DFT results

According to DD-r²SCANH, Sc2MgO4 (space group Fd-3m, cubic) has a lowest direct band-to-band transition energy minus band gap in DD-r2SCANH of 0.00 eV.
At the r2SCAN level, Tl3Gd7C2 (space group Cmmm, orthorhombic) shows a maximum on-site magnetic moment of 7.04 μ_B, a Js of 1.99 T, a Fermi-level spin polarization magnitude of 81 % and a magnetic energy difference ΔE = E_other − EFM (lowest-energy other order) of 16 meV per magnetic atom.
At the r²SCAN+rVV10 level, Tl2GeF6 (space group Fm-3m) shows a magnetization M of 0.00 Bohr magnetons per atom.
At the SevenNet-0+D3(BJ) (machine-learned potential) level, a 2D form of Bi3SbSe2Te4 (space group Cm, monoclinic) (1-layer) shows a cleavage energy of 0.47 J/m^2.
At the r2SCAN level, NiCaGe2 (space group Cmcm, orthorhombic) shows a ρ_calc of 5.56 g cm⁻³, an energy above the lowest-energy combination of other phases of -12 meV atom⁻¹, a cohesive energy Ec of 4.19 eV atom⁻¹ and a density of states at the Fermi level of 0.42 per eV per atom.
According to r2SCAN, Al2Os2Si (space group I4/mmm, tetragonal) has a heat of formation of -0.46 eV atom⁻¹.
According to an optimally tuned hybrid (PBE-based), WPo3O9 (space group R-3) has a tuned amount of Fock exchange in the short range of 19.6 % and a spread of the WF selected for tuning of 1.17 Å².
At the r²SCAN+rVV10 level, CuAcBa2Se4 (space group Cmc2_1, orthorhombic) shows a ρ_calc of 5.90 g cm⁻³, an energy above the lowest-energy combination of other phases of 64 meV atom⁻¹ and a cohesive energy Ec of 4.86 eV atom⁻¹.
At the r²SCAN+D4 level, Ge5Sb2Te5 (space group Pm) shows a ρ_calc of 6.06 g cm⁻³, an energy above the lowest-energy combination of other phases of 49 meV atom⁻¹ and a density of states at the Fermi level of 0.00 per eV per atom.
According to r2SCAN, OsNaK2O6 (space group Fm-3m, cubic) has a ρ_calc of 4.50 g cm⁻³, an energy above the lowest-energy combination of other phases of 86 meV atom⁻¹, a cohesive energy Ec of 4.17 eV atom⁻¹ and a density of states at the Fermi level of 0.62 per eV per atom.
According to EAM (force field), hcp Re (space group P6_3/mmc, hexagonal) ((10-10) plane strained biaxially by -1.5%) has a wavenumber of the lowest-lying optical phonon at the Brillouin zone centre (negative if imaginary) of 125.7 cm^-1.
According to PET-OMAD-S (machine-learned potential), AgY (space group Pm-3m, cubic) has a compression modulus of 68 GPa. Experimentally, it has a bulk modulus of 70.1 GPa (single crystal, from measured single-crystal elastic constants).
According to r²SCAN+U+rVV10, FrCrF4 (space group P-62m) has a ρ_calc of 5.57 g cm⁻³ and an energy above the lowest-energy combination of other phases of -31 meV atom⁻¹.
According to r2SCAN, Ca2ZrSi6 (space group P-3m1) has a magnetization M of 0.00 Bohr magnetons per atom.
According to r2SCAN, TiBeN2 (space group P-3m1, trigonal) has a ρ_calc of 3.98 g cm⁻³ and a cohesive energy Ec of 5.94 eV atom⁻¹.
At the PBEsol level, ordered Cd0.5Zn0.5S (space group P-4m2, tetragonal) shows a directional harmonic mean hole mass ⟨1/mh*⟩⁻¹ of 0.316 m_0.
According to HSE06, hexagonal graphite (C) (sheared by +1.5% between the [1-100] and [11-20] axes) has a computed band-gap energy of 0.00 eV. As measured, unstrained C (graphite, P63/mmc) has a band gap of 0.0 eV (0 K).
According to r²SCAN+U, SrNiF6 (space group R-3m) has a compression modulus of 67 GPa.
At the PBEsol level, TcZrCaH6 (space group F-43m, cubic) shows a magnetization M of 0.00 Bohr magnetons per atom.
At the RPBE level, Al2PtRh (space group P4/mmm, tetragonal) shows a computed band-gap energy of 0.00 eV.
At the Boltzmann equation in r²SCAN, with Cd's mass set to 65.4 level, half-Heusler LiCdAs (space group F-43m) (temperature: 300, grain: 50, mass of: Cd, mass: 65.4) shows a κl,avg (T = 300 K, grain size 50 nm, BTE/r2SCAN, mass of one species altered) of 2.67 W/mK.
At the r2SCAN level, Zr2RuB (space group P63/mmc) shows an electronic density of states near the Fermi level (within about 0.2 eV) of 0.812 states/eV per atom, a modulus of rigidity (Hill average) of 43.35 GPa, a Young's modulus (Voigt–Reuss–Hill average) of 118.8 GPa, an elastic stiffness coefficient c11 of 174.7 GPa, an elastic stiffness coefficient c12 of 124.6 GPa and an elastic stiffness coefficient c13 of 136.1 GPa.
At the MS2 level, ZnCdSeTe (space group R3m, rhombohedral) (remark: doubtful: it includes the strain energy of another functional's geometry) shows a heat of formation of -0.44 eV atom⁻¹.
According to r²SCAN+rVV10, HgCd2 (space group Fmm2) has a magnetization M of 0.00 Bohr magnetons per atom.
At the HSE06 level, pyrite-type RuTe2 shows a computed band-gap energy of 0.74 eV. Experimentally, it has a band gap of 0.39 eV (single crystal, optical absorption).
According to r²SCAN+rVV10, K2AgNbS4 (space group I-4) has a ρ_calc of 3.11 g cm⁻³, an energy above the lowest-energy combination of other phases of 54 meV atom⁻¹ and a cohesive energy Ec of 4.12 eV atom⁻¹.
According to SCAN, ordered Sc0.5Al0.5N (space group P-6m2, hexagonal) (remark: doubtful: it includes the strain energy of another functional's geometry) has a heat of formation of -1.66 eV atom⁻¹.
At the r²SCAN+rVV10 level, PdICl (space group Pca2_1, orthorhombic) shows a ρ_calc of 5.57 g cm⁻³, an energy above the lowest-energy combination of other phases of 28 meV atom⁻¹ and a cohesive energy Ec of 2.87 eV atom⁻¹.
At the r2SCAN level, alpha-ThSi2-type LaSi2 (space group I4_1/amd, tetragonal) (constrained to the SrSi2 lattice) shows an electronic density of states near the Fermi level (within about 0.2 eV) of 0.429 states/eV per atom, a polarization-averaged intraband plasma energy of 4.725 eV, an ab-plane unscreened plasma frequency of 4.811 eV, a c-axis Drude plasma frequency of 4.548 eV, a ρ × λ (directional average) of 15.46 10⁻¹⁶ Ω m² and a bulk resistivity × MFP, basal plane of 14.88 10⁻¹⁶ Ω m².
According to r2SCAN, Li2MgGeS4 (space group I-4) has a ρ_calc of 2.37 g cm⁻³ and a cohesive energy Ec of 3.77 eV atom⁻¹.
According to r2SCAN, NpLi3N3 (space group Pm-3m, cubic) has a magnetization M of 0.00 Bohr magnetons per atom.
According to r²SCAN+rVV10, MgRbPO4 (space group R-3, rhombohedral) has a magnetization M of 0.00 Bohr magnetons per atom.